Simulation summary

Formula & Symmetry & System & Theory & Remark & Result & experiment \\
\hline
MgLaCu2 & Fm-3m & - & optB88-vdW & - & density of states within about 0.2 eV of the Fermi energy 0.796 states/eV per atom; mean Fermi velocity ⟨v_F⟩ 4.077 10⁵ m/s & - \\
Cr3Ga4Mn & P4/mmm, tetragonal & - & AM05 & - & density of states within about 0.2 eV of the Fermi energy 0.680 states/eV per atom; spin polarization near the Fermi level -48.27 %; largest local spin magnetic moment μ_spin 2.452 μB & - \\
C4Nb3ScY & Cm, monoclinic & biaxially strained by +2.4% in the (001) plane & r²SCAN+SOC & - & density of states within about 0.2 eV of the Fermi energy 0.346 states/eV per atom & - \\
As2BaNiZn(100) surface & I-4m2, tetragonal & film thickness 4.1 Å & PBEsol & - & density of states within about 0.2 eV of the Fermi energy 0.839 states/eV per atom & - \\
Ga2GdIr2 & I4/mmm, tetragonal & -1% [001] uniaxial strain & r2SCAN & - & density of states within about 0.2 eV of the Fermi energy 0.441 states/eV per atom; spin polarization near the Fermi level -13.73 %; largest local spin magnetic moment μ_spin 7.160 μB; total energy per atom referenced to zero strain 0.885 meV atom⁻¹; uniaxial tensile stress (negative in compression) -1.594 GPa & - \\
ZrTaW2Si2 & Fmm2 & - & r2SCAN & - & density of states within about 0.2 eV of the Fermi energy 0.709 states/eV per atom & - \\
WC-type NbN & P-6m2 & +2.25% shear strain between [1-100] and [0001] & HSE06 & - & density of states within about 0.2 eV of the Fermi energy 0.027 states/eV per atom; total energy per atom referenced to zero strain 4.186 meV atom⁻¹; τ_shear 5.586 GPa & - \\
AgPd2W & P4/mmm, tetragonal & biaxially strained by +1.5% in the (001) plane & rMS-RPBEl & - & density of states within about 0.2 eV of the Fermi energy 0.438 states/eV per atom; mean Fermi velocity ⟨v_F⟩ 5.768 10⁵ m/s; total energy per atom referenced to zero strain 6.471 meV atom⁻¹; average in-plane stress (σ_xx + σ_yy)/2 (tensile > 0) 4.349 GPa & - \\
Pt4W & I4/m, tetragonal & - & LDA & - & density of states within about 0.2 eV of the Fermi energy 0.844 states/eV per atom & - \\
NSc2 & P6_3mc, hexagonal & - & LDA & - & density of states within about 0.2 eV of the Fermi energy 0.859 states/eV per atom & - \\
GeP2Pb & I-42d, tetragonal & - & LDA & - & density of states within about 0.2 eV of the Fermi energy 0.043 states/eV per atom & - \\
GaMgNi2(110) surface & P4/mmm, tetragonal & film thickness 8.3 Å & r²SCAN+rVV10 & doubtful & density of states within about 0.2 eV of the Fermi energy 0.459 states/eV per atom & - \\
RbO3 (rubidium ozonide) & P2_1, monoclinic & - & LDA & - & density of states within about 0.2 eV of the Fermi energy 0.784 states/eV per atom & - \\
V5RhZn2 & P-4m2 & - & PBEsol & - & density of states within about 0.2 eV of the Fermi energy 1.200 states/eV per atom; Voigt–Reuss–Hill shear modulus 78.82 GPa; E_VRH 208.6 GPa; second-order elastic constant C11 331.5 GPa; second-order elastic constant C12 126.0 GPa; second-order elastic constant C13 121.6 GPa & - \\
B20-type manganese monogermanide & - & +1.5% [001] uniaxial strain & LDA & - & density of states within about 0.2 eV of the Fermi energy 0.453 states/eV per atom; spin polarization near the Fermi level -21.47 %; largest local spin magnetic moment μ_spin 2.255 μB & MnGe (P213): ordered moment = 1.81 μB (for Mn, in a model of a helix of constant moment, at 1.8 K, by neutron diffraction, on a powder) \\
CoSi2V5 & P-4m2, tetragonal & - & r2SCAN & - & density of states within about 0.2 eV of the Fermi energy 0.732 states/eV per atom; Voigt–Reuss–Hill shear modulus 123.8 GPa; E_VRH 312.3 GPa; second-order elastic constant C11 365.7 GPa; second-order elastic constant C12 154.0 GPa; second-order elastic constant C13 113.7 GPa & - \\
Ag3Li4 & I4/mmm, tetragonal & constrained to the Mg4Ag3 lattice & PBEsol & - & density of states within about 0.2 eV of the Fermi energy 0.331 states/eV per atom & - \\
NiSc3Zn2 & P4/mmm, tetragonal & - & LDA & - & density of states within about 0.2 eV of the Fermi energy 0.797 states/eV per atom & - \\
Ni8CuAg & P4/m & - & HSE06 & - & density of states within about 0.2 eV of the Fermi energy 0.294 states/eV per atom; spin polarization near the Fermi level -21.98 %; largest local spin magnetic moment μ_spin 0.899 μB & - \\
C2GeSi3 & I-4m2, tetragonal & biaxially strained by +3% in the (100) plane & HSE06 & - & density of states within about 0.2 eV of the Fermi energy 0.108 states/eV per atom; average in-plane stress (σ_xx + σ_yy)/2 (tensile > 0) 8.435 GPa & - \\
Se2Te2WZr & P-6m2, hexagonal & - & rVV10 & doubtful & density of states within about 0.2 eV of the Fermi energy 0.730 states/eV per atom & - \\
AlNb & P2_1/m, monoclinic & - & r²SCAN+rVV10+SOC & - & density of states within about 0.2 eV of the Fermi energy 0.496 states/eV per atom; mean Fermi velocity ⟨v_F⟩ 4.485 10⁵ m/s & - \\
S2Te2VW & P3m1, trigonal & - & r2SCAN & - & density of states within about 0.2 eV of the Fermi energy 0.152 states/eV per atom; spin polarization near the Fermi level 34.97 %; largest local spin magnetic moment μ_spin 1.101 μB & - \\
TaAu6Al & P4/mmm & on the lattice of TaPt6Al & TM & - & density of states within about 0.2 eV of the Fermi energy 0.507 states/eV per atom & - \\